When Al in place of Ge at the interface of NiGe(010) on Ge(001) (1.55×10¹⁴ per cm²) is calculated with HSE06 hybrid DFT (remark: a coarse k-mesh; a lone dopant may differ; an idealized interface; the same calculation in r2SCAN failed its lab check), the shift of the electron barrier (doped less clean) is 0.02 eV. We ran r2SCAN meta-GGA on Sc5RhPd4 (P4/mmm) (+2% biaxial strain in the (100) plane, other dimensions held) and found that its mean distance to the nearest neighbour is 2.873 Å, its shortest distance from Rh to its first shell of neighbours is 2.842 Å and its longest distance from Rh to its first shell of neighbours is 2.842 Å. We ran r2SCAN meta-GGA on Cu2CrTi3S8 (R-3m) and found that its volume is 17.6 Å³ per atom. When Ba4TiO6 (R-3c) is calculated with HSE06 hybrid DFT, the lattice thermal conductivity along a at 300 K by the Boltzmann equation in HSE06 is 1.70 W/(m K), the lattice thermal conductivity along b at 300 K by the Boltzmann equation in HSE06 is 1.70 W/(m K), the lattice thermal conductivity along c at 300 K by the Boltzmann equation in HSE06 is 2.09 W/(m K), the free path beyond which half of the heat is carried at 300 K by the Boltzmann equation in HSE06 is 12.7 nm, the mean lattice thermal conductivity with one isotope of each element at 300 K by the Boltzmann equation in HSE06 is 1.84 W/(m K) and the share of the heat-carrying phonons' scattering that is by four-phonon collisions at 300 K by the Boltzmann equation in HSE06 is 10.7 %. When NbWB (Cmcm) is calculated with HSE06 hybrid DFT, the density of states within about 0.2 eV of the Fermi level is 0.245 states/eV per atom. We ran HSE06 hybrid DFT on ZrSiO4 (I41/amd) and found that its calculated least direct gap is 6.73 eV and its calculated band gap with spin-orbit coupling is 6.45 eV. Measurements on ZrSiO4 (I41/amd) find a band gap of 7.1 eV (estimate from synchrotron-excited luminescence spectra). We ran HSE06 hybrid DFT on In(Ga)-Mg(Ga) in beta-Ga2O3 (C2/m) and found that its transition level above valence band (+1/0) is 0.49 eV, its transition level below conduction band (+1/0) is 3.69 eV, its transition level above valence band (0/-1) is 0.80 eV and its transition level below conduction band (0/-1) is 3.38 eV. When RaAl2Se4 (I422) is calculated with r2SCAN+rVV10, the field gradient Vzz (Ra) is 13.4 ×10²¹ V/m², the field gradient's asymmetry (Ra) is 0.00, the field gradient Vzz (Al) is -0.59 ×10²¹ V/m², the field gradient's asymmetry (Al) is 0.50, the quadrupole coupling size (Al) is 2.09 MHz and the highest NQR line (Al) is 0.599 MHz. When Si(Ga)-V(In) in CuAu-I ordered InGaAs2 (P-4m2) (an ordered alloy) is calculated with r2SCAN meta-GGA (remark: Si_Ga–v_In(-1) can rearrange into a lower defect; Si_Ga–v_In can rearrange into a lower defect), the transition level above valence band (0/-1) is 0.08 eV. We ran r2SCAN+SOC on IrAl3 (P63/mmc) (remark: The undoped crystal's own electrons and holes change the coefficient by 10 μV/K or more up to 10²¹ per cm³ at 300 K, up to 10²¹ at 600 K and up to 10²¹ at 900 K, and the second set's often at heavier doping and lower temperature too. Those values, of which some even have their sign reversed, hang on the overlap, and on giving electrons and holes the same relaxation time. HSE06 gives these bands no gap) and found that its undoped conductivity over relaxation time (a, 300 K) is 200 ×10¹⁸ per Ω m s, its undoped conductivity over relaxation time (a, 600 K) is 200 ×10¹⁸ per Ω m s, its undoped conductivity over relaxation time (a, 900 K) is 200 ×10¹⁸ per Ω m s, its undoped conductivity over relaxation time (c, 300 K) is 250 ×10¹⁸ per Ω m s, its undoped conductivity over relaxation time (c, 600 K) is 250 ×10¹⁸ per Ω m s and its undoped conductivity over relaxation time (c, 900 K) is 240 ×10¹⁸ per Ω m s. When La2SbS (P-3m1) is calculated with r2SCAN+rVV10, the interband ε2 (3 eV) is 7.8 and the interband ε2 (5 eV) is 6.1. When Ru9Al3B8 (P-62m) is calculated with r2SCAN meta-GGA, the states at the Fermi level per eV per atom of its element (Ru 4d) is 0.57, the states at the Fermi level per eV per atom of its element (Al 3p) is 0.050 and the states at the Fermi level per eV per atom of its element (B 2p) is 0.069. We ran r2SCAN meta-GGA on Hf2PdPt (Amm2) and found that its unscreened plasma energy of free electrons is 3.80 eV, its least unscreened plasma energy over polarisations is 3.43 eV, its lowest plasmon is 13.32 eV, its plasmonic quality −ε1/ε2 at 633 nm is 0.21, its sunlight absorbed by an opaque piece is 43 % and its daylight through a 10 nm film is 29 %. When TlMnVF6 (C2) is calculated with r2SCAN+U, the calculated band gap is 1.75 eV. When Ba2Fe2Si2C (C2/m) is calculated with r2SCAN meta-GGA, the resistivity times mean free path along worst axis is 119 ×10⁻¹⁶ Ω m². We ran r2SCAN meta-GGA on ScPtCu2 (I4/mmm) and found that its interband ε2 (3 eV) is 21 and its interband ε2 (5 eV) is 9.0. When LaSe2F (P-1) is calculated with r2SCAN meta-GGA, the electron mass (at 2° from b) is 0.20 m_e, the electron mass (at 15° from the normal to the ab plane) is 2.0 m_e and the electron mass (at 24° from the normal to the bc plane) is 7.4 m_e. We ran r2SCAN+rVV10 with HSE06 band edges on an I(Se) center in GeAsSe (Pnna) (in the growth that favours it most) (remark: further charges may be stable) and found that its formation energy with Fermi level at valence band top (charge +1) is 0.45 eV, its formation energy with Fermi level at valence band top (charge 0) is 2.06 eV and its formation energy with Fermi level at valence band top (charge -1) is 3.53 eV. When LaRuGe (P4/nmm) is calculated with v2-sregTM, the density of states within about 0.4 eV of the Fermi level is 0.704 states/eV per atom. When KCaGd3Y2O5Cl6 (P31m) is calculated with HSE06 hybrid DFT, the calculated band gap is 1.50 eV. We ran r2SCAN+rVV10 on monolayer BiOBr on VS2 and found that its unrelaxed work of separation is 0.252 J/m², its spacing is 3.24 Å and its work function of the contact is 5.67 eV. We ran r2SCAN meta-GGA on FeRuRhGa (F-43m) and found that its states at the Fermi level per eV per atom of its element (Fe 3d) is 0.18, its states at the Fermi level per eV per atom of its element (Ru 4d) is 0.77, its states at the Fermi level per eV per atom of its element (Rh 4d) is 0.37, its states at the Fermi level per eV per atom of its element (Ga 4s) is 0.023 and its states at the Fermi level per eV per atom of its element (Ga 4p) is 0.084. We ran r2SCAN meta-GGA on Na2LiCeF8 (P2/m) and found that its magnetic moment is 0.00 μB per atom. When Pd3CuGa2 (Ibam) is calculated with r2SCAN meta-GGA, the quadrupole coupling size (Ga) is 21.3 MHz and the highest NQR line (Ga) is 10.7 MHz. We ran r2SCANh on Ba6SrCuSn8O24 (Cm) (remark: the magnetic order is undecided) and found that its largest atomic moment is 0.67 μB, its magnetisation is 0.02 T and its lead of parallel spins over the best other order is 0.0 meV per magnetic atom. We ran r2SCAN+rVV10 on K5(O2)Br3 (P4/mbm) and found that its formation energy is -1.66 eV per atom. We ran r2SCAN+U+rVV10 on BaCrSn2F8 (P-1) and found that its formation energy is -2.95 eV per atom. When La on Ba's site in CaAl2Si2-type BaMg2As2 (P-3m1) is calculated with HSE06 hybrid DFT, the transition level above valence band (+1/0) is 1.64 eV and the transition level below conduction band (+1/0) is 0.03 eV. We ran r2SCAN+rVV10 on HoN(100) (Fm-3m) on top of ZrSe2(0001) (P-3m1) and found that its work of separation is 0.81 J/m², its shortest distance across is 3.01 Å and its interface dipole is -1.93 eV. We ran r2SCAN+rVV10 on ScInTeSe (R3m) and found that its states at Fermi level with spin-orbit coupling is 0.03 per eV per atom. We ran r2SCAN+rVV10 on BaSnS2 (P21/c) (at 300 K) and found that its lattice thermal conductivity is 1.3 W/(m K), its isotopically pure lattice thermal conductivity is 1.3 W/(m K), its lattice thermal conductivity in 100 nm grains is 1.1 W/(m K), its lattice thermal diffusivity is 0.97 mm²/s, its isochoric heat capacity is 1.36 MJ/(m³ K) and its heat capacity weighted anharmonic linewidth percent of frequency is 2.3. We ran r2SCAN meta-GGA on LaY2In9 (P4/mmm) and found that its electrons per atom (filled shells, In 5s) is 1.1, its band centre from the Fermi level (filled shells, In 5s) is -5.35 eV, its electrons per atom (filled shells, In 5p) is 1.9 and its band centre from the Fermi level (filled shells, In 5p) is -2.90 eV.